DFT results

With DFT (r2SCAN), we obtain for Y6Ru2In (Immm) a states at the Fermi level per eV per atom of its element (Y 4d) of 0.86, a states at the Fermi level per eV per atom of its element (Ru 4d) of 0.53, a states at the Fermi level per eV per atom of its element (In 5s) of 0.037 and a states at the Fermi level per eV per atom of its element (In 5p) of 0.39.

With DFT (r2SCAN), we obtain for neutral V_Ge in D019 Fe3Ge (P63/mmc) (in the germanium-rich limit) a unrelaxed formation energy of 2.20 eV and a change of net moment of 0.7 μB.

With DFT (r2SCAN), we obtain for LuAgSe2 (P212121) a nearest neighbours (Ag–Se) of 2.71 Å and a nearest neighbours (Lu–Se) of 2.80 Å.

Calculations on Ca3MgRh (C2/m) with DFT (r2SCAN) yield a field gradient Vzz (Mg) of -1.65 ×10²¹ V/m², a field gradient's asymmetry (Mg) of 0.31, a quadrupole coupling size (Mg) of 7.95 MHz, a highest NQR line (Mg) of 2.34 MHz, a field gradient Vzz (Rh) of -4.19 ×10²¹ V/m² and a field gradient's asymmetry (Rh) of 0.92.

With DFT (r2SCAN), we obtain for MnCoAs2 (Pmc21) a nearest neighbours (Co–As) of 2.37 Å and a nearest neighbours (Mn–As) of 2.46 Å.

With WC, we obtain for TiVB2 (Amm2) (1 + 1 superlattice) a density of states within about 0.4 eV of the Fermi level of 0.449 states/eV per atom.

Calculations on chalcopyrite CuAlSe2 (I-42d) with DFT-PBE yield a volume of 22 Å³/atom. In the lab, CuAlSe2 (I-42d) shows a volume of 21.54 Å³/atom (diffraction).

Calculations on Rb4Pa3UO12 (Im-3m) with DFT (r2SCAN) yield a sizes of spin moments (with spin-orbit coupling, U) of 0.85 μB and a net spin moment (with spin-orbit coupling) of 0.94 μB per formula unit.